Computed values

formula, space group, system, observed, theory, result
Ta3Ru4Ir2B6, P1, -, -, r2SCAN meta-GGA, density 13.66 g/cm³; cohesive energy 7.24 eV/atom; states at Fermi level 0.486 per eV per atom
LaLuO3, "P3m1, No. 156", -1.6% axial strain in the [0001] direction, "LaLuO3 (Pnma): optical gap 5.6 eV (at an unstated temperature, on a single crystal)", r2SCAN meta-GGA, calculated smallest direct gap 4.836 eV
TaRh2B2, "Cc, No. 9", -, -, r2SCAN meta-GGA, root-mean-square Fermi velocity 2.47 10⁵ m/s
LaRh3TlS2, "R-3m, No. 166", -, -, DFT (PBE), formation energy -0.76 eV per atom
ZnSi2As2, "I41/amd, No. 141", -, -, r2SCAN meta-GGA, volume 21.3 Å³ per atom
Sn2GeSeTe2, "P3m1, No. 156", -, -, PW91, calculated smallest direct gap 0.431 eV
Ruddlesden-Popper Sr2ZrO4, "I4/mmm, No. 139", -, -, DFT (PBE), calculated least direct gap 3.35 eV
PtCdSn, "F-43m, No. 216", "wavelength: 633, thickness: 10", -, r2SCAN meta-GGA, yellowness b* 11; chroma C* 21; share of sunlight that a flat surface absorbs 29 %; transmittance of daylight through a film 10 nm thick 52 %; width of the hyperbolic range of photon energy 0.00 eV; contrast of the reflectance between polarisations at 633 nm 0 points
HfSSe, P-3m1, "sheet, 1 layer", -, DFT-LDA, cleavage energy 0.21 J/m²
KNi2P2, I4/mmm, compare: structure, -, DFT (PBE), volume in PBE 18.97 Å³ per atom; formation energy in PBE -0.516 eV per atom
Rb2LiEuCl6, Fm-3m, -, -, the free ion's multiplets, free f ion's effective moment at 300 K 3.1 μB
TaSiC2, "P-4m2, No. 115", -, -, SevenNet-0 (machine-learned potential), volume 12.3 Å³ per atom